DFT results

Crystal  Space group  System  Theory  Remark  Result  expt.
Al₂BiP  I-42d, tetragonal  tin dopant on a bismuth site  r²SCAN+rVV10, against HSE06's band edges  -  defect's donor level, below the conduction-band bottom 1.44 eV; defect's acceptor level, above the valence-band top 0.41 eV; defect's deepest level, from the nearer band edge 0.41 eV  -
Ce₃MnGaS₇  P6₃, hexagonal  -  DFT-r2SCAN  -  formation energy -1.90 eV/atom  -
Mn₈Ga₂Al₇Sn  P4/nmm, tetragonal  -  DFT-r2SCAN  -  volume 15.0 Å³/atom  -
monolayer ZrNCl on Ti(0001)  -  -  r²SCAN+rVV10  the sheet didn't stay whole  unrelaxed work of separation 1.35 J/m²; spacing 2.32 Å; work function of the contact 4.51 eV; change of vacuum level on adding the sheet -0.140 eV  -
ZnMoO₄  I4₁/a, tetragonal  at 4 GPa  PET-OMat-S (machine-learned potential)  without LO-TO splitting  highest zone-center phonon 788 cm-1  ZnMoO4 (P2/c) at ambient pressure: highest zone-centre phonon 878 cm⁻¹ (powder, FT-Raman)
Lu4PdGa12  Im-3m  -  DFT-r2SCAN  -  colour CIELAB (L*) 83; colour CIELAB (a*) 1; colour CIELAB (b*) -2; colour CIELAB (C*) 2  -
YMoB₄  Pbam, orthorhombic  -  DFT-r2SCAN  -  rms displacement at 298 K (Y, a) 0.053 Å; rms displacement at 298 K (Y, b) 0.053 Å; rms displacement at 298 K (Y, c) 0.052 Å; rms displacement at 298 K (Mo, a) 0.043 Å; rms displacement at 298 K (Mo, b) 0.042 Å; rms displacement at 298 K (Mo, c) 0.044 Å  -
beta-Si₃N₄  -  complex formed by a silicon-on-nitrogen antisite defect and a hafnium dopant on a silicon site  DFT-HSE06  Hf_Si–Si_N(+3) may not be converged  transition level above valence band (+3/+1) 1.62 eV; transition level below conduction band (+3/+1) 4.15 eV  -
Ba₃Hf₂ZrO₉  P-3m1, trigonal  sulfur dopant on an oxygen site (next to 1 Hf and 1 Zr), 1 in 18  vdW-DF2  doubtful: it includes the strain energy of another functional's geometry  substitution energy 3.86 eV  -
bcc Ta (110)/L12 CuAu₃ (110)  -  -  r²SCAN+rVV10  -  work of separation 4.16 J/m²; shortest distance across 2.70 Å; contact potential -0.109 eV  -
MgVP₂O₇  P2₁/c, monoclinic  -  r²SCAN+U  -  mean Bader basin volume (Mg) 5.1 Å³; mean Bader basin volume (V) 10.8 Å³; mean Bader basin volume (P) 2.7 Å³; mean Bader basin volume (O) 14.6 Å³  -
I-42d SiO2(100) on Ia-3 Sc2O3(110)  -  -  r²SCAN+rVV10  -  shortest distance across 1.63 Å  -
KHgCl₃  Pm-3m, cubic  -  DFT (LDA)  -  Poisson's ratio (Hill average) 0.378; longitudinal speed of sound in a polycrystal 3.570 km/s; transverse speed of sound in a polycrystal 1.582 km/s; elastic Debye temperature 176.1 K  -
NbCrB  Pnma, orthorhombic  -  DFT-r2SCAN  -  reflectance (450 nm) 53 %; reflectance (550 nm) 55 %; reflectance (633 nm) 54 %; reflectance (650 nm) 55 %  -
Ba₃CoSb₂O₉  P-3m1, trigonal  at 300 K  r²SCAN+U  -  median free path (heat carriers) 33 nm; median speed (heat carriers) 3.1 km/s; median lifetime (heat carriers) 8.7 ps  -
SrAs₂O₆  P-31m, trigonal  at 300 K  DFT-r2SCAN  -  median speed (heat carriers along the worst direction) 2.1 km/s; median lifetime (heat carriers along the worst direction) 13 ps  -